1. lambda-tantalum(V) oxide: DFT (r2SCAN) density 8.51 g/cc, signed distance to the hull of all other phases (positive above) 22 meV atom⁻¹, cohesion energy 7.37 eV per atom; vs measured: Ta2O5 (rhombic): density 8.2 g/cm³, cohesive energy 7.1745 eV per atom (0 K)
2. tetragonal lithium manganese phosphide LiMnP in P4/nmm: r2SCAN+rVV10 highest magnetic moment on any atom 3.67 Bohr magnetons, spontaneous magnetization 0.00 T, energy gain of the FM state over the most stable alternative spin configuration -534.3 meV per magnetic atom
3. orthorhombic OsTeS in Pmn2₁: DFT (r2SCAN) density 10.01 g/cc, signed distance to the hull of all other phases (positive above) 123 meV atom⁻¹, cohesion energy 4.65 eV per atom
4. 12 µm thick 2H-GaN layer with a doping concentration of 5 × 10¹⁵ cm⁻³: VASP (PBE) breakdown voltage 1510 V, log₁₀ of the tunnelling current density Jt at the breakdown voltage -2.51 A/cm², Eth,h 3.05 eV
5. rhombohedral lanthanum molybdenum oxide La₆MoO₁₂ in R3̄: hybrid DFT (HSE06) calculated E_gap 3.72 eV
6. rhombohedral sodium lutetium tantalum oxide NaLu₂TaO₆ in R3: r2SCAN+rVV10 E_f -3.40 eV per atom
7. cubic Pd₄HgIn₃ intermetallic in Im3̄m: DFT (r2SCAN) density 11.55 g/cc, signed distance to the hull of all other phases (positive above) 35 meV atom⁻¹, cohesion energy 3.48 eV per atom, D(EF) 0.33 per eV per atom
8. orthorhombic LuCo₂SiC in Cmcm: DFT (r2SCAN) magnetic moment 0.00 Bohr magnetons per atom
9. hexagonal sodium niobium oxide NaNbO₂ in P6₃/mmc: DFT-PBE E_f -2.22 eV per atom
10. Gd2Au2Cd in P4/mbm: DFT (r2SCAN) bulk modulus B 82 GPa
11. orthorhombic CuSi₂P₃ in Imm2: PBEsol, quasi-harmonic to first order direction-averaged linear CTE at room temperature from PBEsol 4.3 ppm/K, PBEsol mean coefficient of linear thermal expansion (CLTE) between 300 and 1000 K 5.4 ppm/K, GGA-PBEsol mean Grüneisen coefficient at room temperature 0.69
12. zinc blende ZnSe in F4̄3m, uniaxial strain ε = -2.4% along [001]: RPBE+D3 volume per atom 22.8 Å³ per atom; vs measured: unstrained ZnSe (F-43m): volume 22.55 Å³/atom (diffraction)
13. tetragonal NbCoCuAl intermetallic in P4mm: DFT-PBEsol Debye temperature from elastic constants 471.2 K
14. orthorhombic tantalum rhodium silicide Ta₃Rh₂Si₃ in Cmcm: DFT-PBE volume per atom 15.1 Å³ per atom
15. L21 Cu₂TiAl: DFT (r2SCAN) E_f -0.34 eV per atom
16. In2GaSb3 in I-4m2: DFT-PBEsol length of lattice vector a 4.518 Å, c 19.15 Å, density 5.646 g/cc, mean nearest-neighbour distance 2.746 Å
17. rhombohedral lead scandium chloride Pb₃ScCl₉ in R3̄: DFT (r2SCAN) electronic part of the relative permittivity (εel) 4.00, minimum optical phonon frequency at q = 0 4 cm-1, wavenumber of the highest vibrational mode at the Brillouin zone center with TO–LO splitting 328 cm-1
18. CuGa4As3S2 in I-4m2: a calculation of effective masses (r2SCAN on HSE06's structure, without spin-orbit coupling) avg. mh* 0.86 m₀, electron DOS mass 0.08 m₀, electron effective mass in the lightest direction 0.09 m₀, m*e along the heaviest axis 0.11 m₀, splitting between the lowest and next conduction bands at the conduction band minimum 1.25 eV, m*_DOS,h 1.72 m₀
19. hexagonal ordered Ta₀.₅Nb₀.₅Ge in P6̄m2: DFT-PBEsol electronic DOS in a window of about ±0.2 eV centered on the Fermi energy 0.878 states/eV per atom, average electron speed at the Fermi level 3.749 10⁵ m/s, elastic modulus C11 148.6 GPa, elastic modulus C12 160.9 GPa, elastic modulus C13 19.27 GPa, elastic modulus C33 401.7 GPa
20. cubic lutetium nickel oxide Lu₂Ni₂O₇ in Fd3̄m: DFT (r2SCAN) density 8.46 g/cc, signed distance to the hull of all other phases (positive above) -17 meV atom⁻¹, cohesion energy 5.73 eV per atom
21. tetragonal lithium beryllium nitride LiBeN in I4̄m2: DFT (r2SCAN) density 2.07 g/cc, signed distance to the hull of all other phases (positive above) 484 meV atom⁻¹, cohesion energy 3.90 eV per atom
22. orthorhombic thionyl fluoride in P2₁2₁2₁: r2SCAN+D4 calculated E_gap 5.65 eV
23. cubic rubidium potassium telluride RbKTe in F4̄3m: DFT (LDA) transverse elastic wave velocity in the polycrystal 1.417 km/s, Debye temperature from elastic constants 132.7 K
24. monoclinic actinium tin bromide AcSn₂Br₇ in P2₁/m: hybrid DFT (HSE06) calculated minimum direct energy gap 3.44 eV
25. AgLuAu2F6 in P-1: DFT (r2SCAN) density 6.72 g/cc, signed distance to the hull of all other phases (positive above) 201 meV atom⁻¹, cohesion energy 4.08 eV per atom
26. tetragonal silicon dioxide in I4₁/amd: DFT-PBEsol total energy with respect to the rutile-type structure 65.96 meV atom⁻¹
27. monoclinic cobalt manganese titanium oxide Co₂Mn₃TiO₈ in C2/m: DFT (r2SCAN) highest magnetic moment on any atom 3.92 Bohr magnetons, spontaneous magnetization 0.54 T, spin polarization ratio at the Fermi energy (absolute value) 100 %, energy gain of the FM state over the most stable alternative spin configuration -107 meV per magnetic atom
28. chernovite-(Y) (yttrium arsenate): DFT-PBEsol bulk modulus B 137 GPa; vs measured: bulk modulus 142 GPa (zircon, powder, 300 K, high-pressure XRD)
29. rock-salt SnAs in Fm-3m, +2% uniaxial strain along [001]: DFT-PBEsol volume per atom 23.6 Å³ per atom
30. hexagonal LaPdPb intermetallic in P6̄2m: DFT (r2SCAN) magnetic moment 0.00 Bohr magnetons per atom
31. orthorhombic rubidium zirconium sulfide Rb₂ZrS₄ in Pbca: r2SCAN, of the electrons alone, at long wavelengths refractive index anisotropy (Δn) 0.264, index of refraction 2.100
32. monoclinic YAlSi₂O₇ in C2: DFT-PBE (remark: doubtful) reciprocal of the direction-averaged inverse hole effective mass 2.748 m₀